Task: estimate the r2SCAN+rVV10 result for monoclinic FrInBi2 [C2/c, No. 15].
Answer: energy above hull 3 meV/atom, states at Fermi level 0.04 per eV per atom, unenhanced Sommerfeld coefficient 0.40 mJ/(mol K²), density 7.79 g/cm³ and formation energy with spin-orbit coupling -0.334 eV/atom

Task: estimate the r2SCAN result for Sr3P3N7 [P2/c].
Answer: vibrational entropy (50 K) 16 J/(mol K), vibrational entropy (100 K) 58 J/(mol K), vibrational entropy (200 K) 146 J/(mol K), vibrational entropy (298 K) 221 J/(mol K), vibrational entropy (600 K) 395 J/(mol K) and vibrational entropy (1000 K) 546 J/(mol K)

Q: What does a learned potential, harmonic, at constant volume, without any electrons' part, on a structure that the potential relaxed and DFT didn't give for orthorhombic Ba2Lu2O5 [Ima2, No. 46]?
A: The harmonic heat capacity at 298 K by a learned potential is 191.7 J/(mol K).

Task: estimate the r2SCAN result for tetragonal B2PN [I-42d, No. 122].
Answer: lowest optical phonon at the zone centre (negative if imaginary) 412.2 cm⁻¹, mean linear thermal expansion coefficient at 300 K 2.811 10⁻⁶/K, thermal expansion coefficient across the c axis at 300 K 2.677 10⁻⁶/K, thermal expansion coefficient along the c axis at 300 K 3.080 10⁻⁶/K, mean Grüneisen parameter at 300 K 0.860 and heat capacity at constant pressure at 300 K 49.48 J/(mol K)

Q: What does r2SCAN give for tetragonal YSc2GaN [P4/mmm, No. 123]?
A: The energy above hull is 39 meV/atom, the cohesive energy is 5.17 eV/atom, the states at Fermi level is 0.44 per eV per atom, the unenhanced Sommerfeld coefficient is 5.20 mJ/(mol K²) and the density is 4.78 g/cm³.

Q: What does PBEsol+DMFT give for Ti2AgGa [Fm-3m]?
A: The electronic heat capacity coefficient γ is 2.944 mJ/(mol K²).

Q: What does PBEsol with the coupling to phonons give for hexagonal ScPdGe [P-62m, No. 189]?
A: The Sommerfeld coefficient γ is 7.17 mJ/(mol K²).
Experiment gives ScPdGe (P-62m) a Sommerfeld coefficient of 6.39 mJ/(mol K²) (from 1 to 5 K, from the heat capacity, on a polycrystal).

Task: estimate the r2SCAN result for FeSn2 with Cu on 2 of 8 Fe sites and Sb on 6 of 16 Sn sites (remark: it fails the test of stability).
Answer: volume change on forming from the elements -13.3 %, heat of formation 0.131 eV/atom and energy above competing phases 0.16 eV/atom

Q: What does r2SCAN give for Sr2ZnAl4Si3 [P-4m2]?
A: The energy above hull is 88 meV/atom, the cohesive energy is 3.61 eV/atom, the states at Fermi level is 0.24 per eV per atom, the unenhanced Sommerfeld coefficient is 5.6 mJ/(mol K²) and the density is 3.49 g/cm³.

Task: estimate the r2SCAN+rVV10 result for Ge20Sb14Se66 glass (remark: a learned potential made the glass).
Answer: vibrational entropy at 300 K 5.03 k_B per atom and zero-point energy 26.5 meV/atom

Q: What does r2SCAN give for monoclinic ZrMnAu6 [C2/m, No. 12]?
A: The energy above hull is 47 meV/atom, the cohesive energy is 4.04 eV/atom, the states at Fermi level is 0.36 per eV per atom, the unenhanced Sommerfeld coefficient is 6.88 mJ/(mol K²), the density is 15.59 g/cm³ and the formation energy with spin-orbit coupling is -0.374 eV/atom.

Q: What does r2SCAN give for orthorhombic IrGa2 [Cmcm, No. 63]?
A: The energy above hull is 0.0 meV/atom, the cohesive energy is 4.77 eV/atom, the states at Fermi level is 0.17 per eV per atom, the unenhanced Sommerfeld coefficient is 1.20 mJ/(mol K²), the density is 12 g/cm³ and the formation energy with spin-orbit coupling is -0.484 eV/atom.